First-principles data

Task: estimate the r²SCAN result for NbVP (P-62m).
Answer: energy above the hull (EAH) 32 meV per atom, cohesive energy 5.79 eV/atom, DOS at the Fermi level 0.38 per eV per atom, bare Sommerfeld coefficient 2.70 mJ/(mol K²) and crystal density 6.97 g cm⁻³

Task: estimate the r²SCAN result for CaW2B6 (Immm).
Answer: energy above the hull (EAH) 42 meV per atom, cohesive energy 6.51 eV/atom, DOS at the Fermi level 0.29 per eV per atom, bare Sommerfeld coefficient 6.12 mJ/(mol K²), crystal density 8.39 g cm⁻³ and formation enthalpy with spin-orbit coupling -0.376 eV/atom

Q: What does r2SCAN+rVV10 give for La4Te3 (C2/m, no. 12)?
A: The energy above the hull (EAH) is 74 meV per atom, the cohesive energy is 5.00 eV/atom, the DOS at the Fermi level is 0.63 per eV per atom, the bare Sommerfeld coefficient is 10.43 mJ/(mol K²), the crystal density is 6.25 g cm⁻³ and the formation enthalpy with spin-orbit coupling is -1.503 eV/atom.

Task: estimate the r²SCAN result for La2MgIn (P4/mmm, no. 123).
Answer: energy above the hull (EAH) 26 meV per atom, cohesive energy 3.39 eV/atom, DOS at the Fermi level 0.86 per eV per atom, bare Sommerfeld coefficient 8.12 mJ/(mol K²) and crystal density 5.54 g cm⁻³

Q: What does a learned potential, harmonic, on a structure that the potential relaxed and DFT didn't give for BaAu2SiSe4 (C2221)?
A: The upper edge divided by lower edge of the lowest-frequency gap in the phonon spectrum computed with a machine-learning force field (1 without a gap) is 1.05, the ZPE (MLIP) is 28.2 meV per atom and the S_vib (298 K, MLIP) is 329.6 J/(mol K).

Q: What does r2SCAN+rVV10 give for a-As0.3Te0.56Se0.14 (remark: a learned potential made the glass)?
A: The phonon entropy at room temperature is 5.68 k_B per atom and the zero-point vibrational energy is 20.5 meV per atom.

Task: estimate the r²SCAN result for BaB5O7F3 (Cmc21, no. 36).
Answer: molar heat capacity at constant volume at 50 K 42 J/(mol K), molar heat capacity at constant volume at 100 K 90 J/(mol K), molar heat capacity at constant volume at 200 K 163 J/(mol K), molar heat capacity at constant volume at 298 K 222 J/(mol K), molar heat capacity at constant volume at 600 K 323 J/(mol K) and molar heat capacity at constant volume at 1000 K 366 J/(mol K)

Task: estimate the r²SCAN result for AgRhAsO6 (P-31c, no. 163).
Answer: energy above the hull (EAH) 103 meV per atom, cohesive energy 3.91 eV/atom, DOS at the Fermi level 0.48 per eV per atom, bare Sommerfeld coefficient 10.26 mJ/(mol K²) and crystal density 6.30 g cm⁻³

Task: estimate the r²SCAN result for HfAu2Zn (P63/mmc, no. 194).
Answer: energy above the hull (EAH) 30 meV per atom, cohesive energy 4.11 eV/atom, DOS at the Fermi level 0.56 per eV per atom, bare Sommerfeld coefficient 5.32 mJ/(mol K²), crystal density 14.68 g cm⁻³ and formation enthalpy with spin-orbit coupling -0.478 eV/atom

Q: What does r2SCAN, harmonic, at constant volume give for Mg3TaON3 (R3m)?
A: The r²SCAN-calculated harmonic lattice heat capacity Cv at 298 K is 144.8 J/(mol K).

Task: estimate the PBEsol+DMFT result for HfCo3B (Pm-3m).
Answer: Sommerfeld parameter γ 2.340 mJ/(mol K²)

Q: What does r²SCAN give for Tb4MgIr (F-43m, no. 216) (remark: 4f levels left out)?
A: The energy above the hull (EAH) is 0.0 meV per atom, the DOS at the Fermi level is 0.77 per eV per atom, the bare Sommerfeld coefficient is 10.92 mJ/(mol K²), the crystal density is 8.73 g cm⁻³ and the formation enthalpy with spin-orbit coupling is -0.485 eV/atom.

Task: estimate the r²SCAN result for NbMnPt6 (P4/mmm, no. 123).
Answer: energy above the hull (EAH) 0.0 meV per atom, cohesive energy 6.12 eV/atom, DOS at the Fermi level 0.48 per eV per atom, bare Sommerfeld coefficient 9.12 mJ/(mol K²), crystal density 17.83 g cm⁻³ and formation enthalpy with spin-orbit coupling -0.628 eV/atom

Q: What does r²SCAN give for C54 titanium disilicide (TiSi2) (Fddd, no. 70)?
A: The vib. entropy (50 K) is 1.2 J/(mol K), the vib. entropy (100 K) is 9.9 J/(mol K), the vib. entropy (200 K) is 37.5 J/(mol K), the vib. entropy (298 K) is 61.2 J/(mol K), the vib. entropy (600 K) is 109.2 J/(mol K) and the vib. entropy (1000 K) is 146.4 J/(mol K).
In the lab, it shows a standard entropy of 61.086 J/(mol K) (298 K).

Q: What does r²SCAN give for BaCuP (P-6m2, no. 187)?
A: The vib. entropy (50 K) is 13.5 J/(mol K), the vib. entropy (100 K) is 41.1 J/(mol K), the vib. entropy (200 K) is 83.1 J/(mol K), the vib. entropy (298 K) is 111.0 J/(mol K), the vib. entropy (600 K) is 161.7 J/(mol K) and the vib. entropy (1000 K) is 199.8 J/(mol K).

Task: estimate the PET-OMAD-S (machine-learned potential) result for TiSiC2 (P63mc, no. 186).
Answer: wavenumber of the lowest-lying optical phonon at the Brillouin zone centre (negative if imaginary) 104.9 1/cm, mean linear thermal expansivity at room temperature 2.095 ×10⁻⁶ K⁻¹, linear thermal expansion coefficient perpendicular to the c axis at room temperature 7.540 ×10⁻⁶ K⁻¹, linear expansion coefficient α∥c at room temperature -8.794 ×10⁻⁶ K⁻¹, mean Gruneisen parameter ⟨γ⟩ (300 K) 0.489 and heat capacity Cp at room temperature 65.32 J/(mol K)

Q: What does r²SCAN give for Ca2MgZn6 (P-3m1)?
A: The energy above the hull (EAH) is 79 meV per atom, the cohesive energy is 1.83 eV/atom, the DOS at the Fermi level is 0.39 per eV per atom, the bare Sommerfeld coefficient is 8.28 mJ/(mol K²) and the crystal density is 4.69 g cm⁻³.

Q: What does first-order quasi-harmonic phonons in HSE06 (with r2SCAN's k-mesh correction) give for Mg4P6N12Te (P63mc)?
A: The B_Reuss at room temperature from HSE06 is 149.6 GPa, the HSE06 average coefficient of linear thermal expansion between 300 and 1000 K is 3.0 ×10⁻⁶ K⁻¹, the mean linear thermal expansivity αV/3 at room temperature from HSE06 is 1.5 ×10⁻⁶ K⁻¹, the Grüneisen γ (300 K, HSE06) is 0.39, the constant-pressure heat capacity Cp at room temperature (HSE06) is 347 J/(mol K) and the rate of pressure rise with temperature at constant volume (HSE06, 300 K) is 0.68 MPa/K.

Task: estimate the r²SCAN result for Zn3ScGaO6 (R3m, no. 160).
Answer: molar heat capacity at constant volume at 50 K 30 J/(mol K), molar heat capacity at constant volume at 100 K 85 J/(mol K), molar heat capacity at constant volume at 200 K 168 J/(mol K), molar heat capacity at constant volume at 298 K 213 J/(mol K), molar heat capacity at constant volume at 600 K 256 J/(mol K) and molar heat capacity at constant volume at 1000 K 267 J/(mol K)

Task: estimate the r²SCAN result for tetragonal strontium molybdate(VI) (SrMoO4).
Answer: mean linear thermal expansivity at room temperature 12.04 ×10⁻⁶ K⁻¹, mean Gruneisen parameter ⟨γ⟩ (300 K) 1.224, heat capacity Cp at room temperature 115.80 J/(mol K) and S(298.15 K) 132.84 J/(mol K)
Experiment gives SrMoO4 (I41/a) a linear thermal expansion coefficient of 11.5 10⁻⁶/K (powder, 298 to 1273 K, high-temperature X-ray diffraction), a Grüneisen parameter of 1.034 (Hill average from single-crystal elastic constants, ultrasonic pulse), a heat capacity of 117.1 J/(mol K) (298 K) and a standard entropy of 128.9 J/(mol K) (tetragonal, 298 K).

Q: What does r2SCAN+rVV10 give for Sr5Si2As6 (Pbam, no. 55)?
A: The energy above the hull (EAH) is 70 meV per atom, the cohesive energy is 3.94 eV/atom, the DOS at the Fermi level is 0.018 per eV per atom, the bare Sommerfeld coefficient is 0.5 mJ/(mol K²) and the crystal density is 4.50 g cm⁻³.

Task: estimate the r²SCAN result for Sc3RuAg2 (P4/mmm, no. 123).
Answer: energy above the hull (EAH) 5 meV per atom, cohesive energy 4.45 eV/atom, DOS at the Fermi level 0.59 per eV per atom, bare Sommerfeld coefficient 8.34 mJ/(mol K²) and crystal density 6.70 g cm⁻³

Task: estimate the PET-MAD corrected by r2SCAN+rVV10, by thermodynamic integration result for Ti5ZnSb2 (I4/mcm, no. 140).
Answer: Tm (DFT-corrected potential) 1820 K, ΔH_fus (DFT-corrected potential) 236.8 kJ/mol and ΔV_fus/V (interatomic potential with DFT correction) 6.6 %

Task: estimate the r²SCAN result for LiSr3As2H (Pnma, no. 62).
Answer: molar heat capacity at constant volume at 50 K 57.4 J/(mol K), molar heat capacity at constant volume at 100 K 104.3 J/(mol K), molar heat capacity at constant volume at 200 K 135.1 J/(mol K), molar heat capacity at constant volume at 298 K 149.1 J/(mol K), molar heat capacity at constant volume at 600 K 165.2 J/(mol K) and molar heat capacity at constant volume at 1000 K 170.8 J/(mol K)